Simulation summary

crystal	space group	case	observed	functional	remark	volume per atom [Å^3/atom]
InBiTa₂O₈ (indium bismuth tantalum oxide)	P-1	-	-	MACE-MPA-0 (machine-learned potential)	-	13.2
RaTe	Fm-3m	-	-	optB88-vdW	-	47.1
Sr₄MnRe₃Si₄ (strontium manganese rhenium silicide)	I-42m	-	-	r2SCAN	not the ground state	24.8
AgBeCuGeTe₄	I-4	-	-	r2SCAN+SOC	-	27.3
calcium carbide (CaC₂)	I4/mmm	external pressure of 4 GPa	CaC2 (P-1) at ambient pressure: volume = 16.32 Å³/atom (diffraction)	PBEsol	-	14.6
AsCu₃S₂Se₂	Cmm2	-	-	r2SCAN+D4	-	19.5
KClF	I4/mmm	-	-	HSE06	-	22.8
WInO₄ (tungsten indium oxide)	P-3m1	-	-	HSE06	-	19.0
Y₉Al₃N₂ (yttrium aluminum nitride)	P-3m1	-	-	r2SCAN	-	23.6
germanium ditelluride (GeTe₂)	Pbcn	-	-	r2SCAN	-	31.1
Ca2Ni3PtAs4	P-4m2	-	-	r2SCAN	-	16.8
intermetallic ScW₄Mo₅	P4/mmm	-	-	r2SCAN	-	16.2
AsHg₂Sb₃Sn₂	Cm	-	-	r2SCAN	-	33.6
hcp aluminum	-	uniaxial strain ∥ [0001]: +1.6%	unstrained Al (Fm-3m): volume = 16.60 Å³/atom (diffraction)	SevenNet-0 (machine-learned potential)	-	16.5
F₈MgNbO₂V	Cm	uniaxial strain ∥ [100]: +3.6%	-	LDA	-	14.1
Ca3LaMg4	P4/mmm	-	-	r2SCAN	-	31.5
La8GeSe4S3	R-3m	-	-	r2SCAN+rVV10	-	27.4
RbSrMg4	F-43m	-	-	PET-OMAD-S (machine-learned potential)	-	32.8
Li3AlF6	R3	-	-	r2SCAN0	-	9.0
intermetallic MgZn₂Al₃	Immm	-	-	r2SCAN	-	17.1
GdPd3B	Pm-3m	-	volume = 14.25 Å³/atom (diffraction)	PBEsol	doubtful	15.6
ClScTe	Pmmn	-	-	r2SCAN+rVV10	-	28.6
intermetallic Hf₃TaRh₂	P4/mmm	-	-	PET-MAD-S 1.6 (machine-learned potential)	-	18.1
CsZnPO4	Pna21	-	volume = 16.83 Å³/atom (diffraction)	r2SCAN+rVV10	-	16.4